PBEsol predicts that HfRuNiSi2 (space group I-4m2) has a lowest optical phonon at the zone centre (negative if imaginary) of 116.2 cm⁻¹, a mean linear thermal expansion coefficient at 300 K of 7.749 10⁻⁶/K, a mean Grüneisen parameter at 300 K of 1.826, a heat capacity at constant pressure at 300 K of 111.30 J/(mol K) and an entropy at 298.15 K of 136.45 J/(mol K).
PBEsol gives fcc Ca (space group Fm-3m) (at 1.5 GPa) (remark: doubtful: the smearing may have much effect on the result) a mean linear thermal expansion coefficient at 300 K of 15.28 10⁻⁶/K, a mean Grüneisen parameter at 300 K of 0.924 and a heat capacity at constant pressure at 300 K of 25.29 J/(mol K). Measurements on Ca (Fm-3m) at ambient pressure find a linear thermal expansion coefficient of 22.5 10⁻⁶/K (298 K) and a heat capacity of 26.3 J/(mol K) (273 to 373 K). Measurements on Ca (fcc, Fm-3m) at ambient pressure find a Grüneisen parameter of 1.09.
PBEsol, quasi-harmonic to first order, at constant pressure gives Ca2Pd2Pt2As3 (space group I-4m2) a heat capacity at constant pressure at 300 K by PBEsol of 219.6 J/(mol K).
PBEsol predicts that InAlN2 (space group #160) has a lowest optical phonon at the zone centre (negative if imaginary) of 138.6 cm⁻¹, a mean linear thermal expansion coefficient at 300 K of 3.888 10⁻⁶/K, a thermal expansion coefficient across the c axis at 300 K of 4.394 10⁻⁶/K, a thermal expansion coefficient along the c axis at 300 K of 2.877 10⁻⁶/K, a mean Grüneisen parameter at 300 K of 0.822 and a heat capacity at constant pressure at 300 K of 71.28 J/(mol K).
PET-OMAD-S (machine-learned potential) predicts that NaInS2 (space group #12) has a mean linear thermal expansion coefficient at 300 K of 21.85 10⁻⁶/K, a mean Grüneisen parameter at 300 K of 1.639, a heat capacity at constant pressure at 300 K of 96.56 J/(mol K) and an entropy at 298.15 K of 131.12 J/(mol K).
self-consistent phonons (a learned potential corrected by r²SCAN, on DFT's structure as the potential relaxed it when warm) predicts that Sc2SeS2 (space group #12) (temperature: 300) has a vibrational entropy at 300 K by SCPH in a potential corrected to r2SCAN of 141.0 J/(mol K) and a temperature from which it is stable by SCPH in a potential corrected to r2SCAN of 0.0 K.
PBEsol gives ZnHgSe2 (space group #115) a mean linear thermal expansion coefficient at 300 K of 5.790 10⁻⁶/K, a mean Grüneisen parameter at 300 K of 0.641, a heat capacity at constant pressure at 300 K of 96.28 J/(mol K) and an entropy at 298.15 K of 171.96 J/(mol K).
a learned potential, quasi-harmonic to first order, at constant pressure, on a structure that the potential relaxed and DFT didn't predicts that YNbO4 (space group #141) has a heat capacity at constant pressure at 300 K by a learned potential of 115.2 J/(mol K).
PBEsol, quasi-harmonic to first order, at constant pressure, with the electrons' part, if any predicts that Cs2Ba3GeCl4 (space group Immm) has a heat capacity at constant pressure at 300 K by PBEsol of 260 J/(mol K).
PET-MAD, harmonic (on a structure that the potential relaxed and DFT didn't) predicts that CsSrP (space group #129) (element: Cs) has a ratio of the lowest phonon gap's upper edge to its lower (1 if there is no gap) by a learned potential of 1.24, a zero-point energy by a learned potential of 21.0 meV per atom, a vibrational entropy at 298 K by a learned potential of 139.2 J/(mol K), a harmonic heat capacity at 298 K by a learned potential of 72.3 J/(mol K) and a mean frequency of Cs's vibrations by a learned potential of 45 cm⁻¹.
PBEsol, quasi-harmonic to first order, at constant pressure, with the electrons' part, if any gives Zr3Nb2Si3B (space group P63/mcm) a heat capacity at constant pressure at 300 K by PBEsol of 197.1 J/(mol K).
PBEsol gives Sr3NBi (space group Pm-3m) a lowest optical phonon at the zone centre (negative if imaginary) of 68.93 cm⁻¹, a mean linear thermal expansion coefficient at 300 K of 13.47 10⁻⁶/K, a mean Grüneisen parameter at 300 K of 1.365, a heat capacity at constant pressure at 300 K of 120.20 J/(mol K) and an entropy at 298.15 K of 202.65 J/(mol K).
PBEsol predicts that Hf2TiC3 (space group P-3m1) has a lowest optical phonon at the zone centre (negative if imaginary) of 126.3 cm⁻¹, a mean linear thermal expansion coefficient at 300 K of 5.548 10⁻⁶/K, a thermal expansion coefficient across the c axis at 300 K of 5.713 10⁻⁶/K, a thermal expansion coefficient along the c axis at 300 K of 5.218 10⁻⁶/K, a mean Grüneisen parameter at 300 K of 1.595 and a heat capacity at constant pressure at 300 K of 111.06 J/(mol K).
PBEsol predicts that Ge3Si (space group #115) has a lowest optical phonon at the zone centre (negative if imaginary) of 82.01 cm⁻¹, a mean linear thermal expansion coefficient at 300 K of 5.146 10⁻⁶/K, a thermal expansion coefficient across the c axis at 300 K of 5.306 10⁻⁶/K, a thermal expansion coefficient along the c axis at 300 K of 4.827 10⁻⁶/K, a mean Grüneisen parameter at 300 K of 0.683 and a heat capacity at constant pressure at 300 K of 89.72 J/(mol K).
PBEsol with the coupling to phonons predicts that CaSb2 (space group #11) has a Sommerfeld coefficient γ of 2.87 mJ/(mol K²). Experimentally, it has a Sommerfeld coefficient of 1.779 mJ/(mol K²) (from 0.55 to 4 K, by heat capacity, on a single crystal).
PBEsol, harmonic gives Ir2BeSi (space group Fm-3m) a ratio of the lowest phonon gap's upper edge to its lower (1 if there is no gap) by PBEsol of 1.48, a zero-point energy by PBEsol of 45.5 meV per atom and a vibrational entropy at 298 K by PBEsol of 105.6 J/(mol K).